We ran hybrid DFT (HSE06) on defect chalcopyrite Ga₂ZnS₄ (space group I4̄, no. 82) and found that its theoretical least direct gap is 3.46 eV.
When Pd₂EuP₂ (space group I4/mmm, no. 139) is calculated with DFT (r2SCAN), the largest atomic moment is 6.72 μB, the magnetisation is 0.00 T and the size of the spin polarisation at Fermi level is 0.0 %.
When AlCoBi₂O₆ (space group P4/mmm, no. 123) is calculated with CHGNet 0.3.0 (machine-learned potential), the lowest optical phonon at the zone centre (negative if imaginary) is -189.0 cm⁻¹.
We ran DFT (r2SCAN) on Ga₃Pd₂La (space group P6/mmm, no. 191) and found that its density is 8.47 g/cm³, its energy above competing phases is 20 meV/atom, its cohesive energy is 4.24 eV/atom and its states at Fermi level is 0.385 per eV per atom.
We ran PET-OMat-S (machine-learned potential) on TiRuPtSi2 (space group I-4m2) (on the lattice of ZrRuPtSi2) and found that its lowest optical phonon at the zone centre (negative if imaginary) is 45.30 cm⁻¹.
We ran DFT (r2SCAN) on TiH₂ (space group I4/mmm, no. 139) (on the lattice of ZrH2) and found that its resistivity times mean free path, ρλ (in the basal plane) is 22.49 10⁻¹⁶ Ω m² and its resistivity times mean free path, ρλ (along c) is 20.17 10⁻¹⁶ Ω m².
We ran r2SCAN, for the best-conducting or the mean polarisation on Sr2Mg3In (space group P63/mmc) and found that its energy of the lowest plasmon for the best-conducting or the mean polarisation is 10.07 eV.
When Pd₃CdS₄ (space group Pm3̄n, no. 223) is calculated with DFT (r2SCAN), the net magnetic moment is 0.00 μB/atom.
We ran DFT (r2SCAN) on PtTh (space group Pnma, no. 62) and found that its volume is 24.6 Å³/atom.
We ran DFT (PBEsol) on ThCa₂N₄ (space group C2/m, no. 12) and found that its density is 5.98 g/cm³ and its states at Fermi level is 0.18 per eV per atom.
When a neutral N monovacancy (site 2 of 6) in InGa₅N₆ (space group P3m1, no. 156) (48-atom cell, from the pure elements) is calculated with r2SCAN+D4, the formation energy is 1.69 eV.
We ran PBEsol, quasi-harmonic to first order on LaEuHf3N5 (space group R3m) and found that its mean linear thermal expansion at 300 K by PBEsol is 7.4 10⁻⁶/K, its mean linear thermal expansion from 300 to 1000 K by PBEsol is 8.5 10⁻⁶/K, its mean Grüneisen parameter at 300 K by PBEsol is 1.72 and its thermal pressure coefficient at 300 K by PBEsol is 4.48 MPa/K.
We ran PET-OMAD-S (machine-learned potential) on BaPb3F8 (space group Pm-3m) and found that its bulk modulus is 75 GPa.
We ran r2SCAN+rVV10 on a 2D slab of Pb₃SnO₄ (space group I4mm, no. 107) (2 layers) and found that its cleavage energy is 0.49 J/m2.
When SnHgCs₂S₄ (space group Fddd, no. 70) is calculated with DFT (PBE), the formation energy is -0.76 eV/atom.
We ran a learned potential, which relaxed it where DFT didn't on ZnIrHf (space group Cmcm, no. 63) and found that its volume, as a learned potential alone relaxes it is 16.70 Å³ per atom, its formation energy, as a learned potential alone relaxes it is -0.778 eV per atom and its energy above rivals, as a learned potential alone relaxes it is -90 meV per atom.
We ran DFT (r2SCAN) on PbBaCl₄ (space group I4₁/amd, no. 141) and found that its static dielectric constant is 30.6.
We ran DFT (PBEsol) on PtRb₂Te₂ (space group Immm, no. 71) and found that its volume is 34.2 Å³/atom.
When BiAlBr6 (space group C2/m) is calculated with r2SCAN+D4, the volume is 35.5 Å³/atom. Experiment gives BiAlBr6 (P-1) a volume of 33.22 Å³/atom (diffraction).
When a Sb substitutional on Te (next to 1 Nb and 2 W) in a sheet of WNbTe₄ (under +3% of biaxial strain in its plane, 1 in 24) is calculated with DFT (PBE), the lattice constant a is 3.713 Å, the lattice constant b is 6.434 Å, the height between the outermost atoms is 3.742 Å, the mean distance from the doped site to its 3 nearest neighbours is 2.801 Å and the change in area per atom is 0.000 %.
When MgAgF₃ (space group R3̄c, no. 167) is calculated with hybrid DFT (HSE06), the theoretical band gap is 4.28 eV.
When BrCl₂ (space group Cmce, no. 64) is calculated with r2SCAN+rVV10, the formation energy is -0.13 eV/atom.
When TaSnLaO₆ (space group P321, no. 150) is calculated with DFT (PBEsol), the largest longitudinal piezoelectric stress coefficient is 0.01 C/m², the hydrostatic piezoelectric coefficient is 0.0 pC/N, the largest coupling of a longitudinal thickness vibration is 0.0 % and the largest coupling of a shear thickness vibration is 0.5 %.
We ran DFT (PBEsol) on NbVCO (space group P3m1, no. 156) and found that its formation energy is -1.20 eV/atom.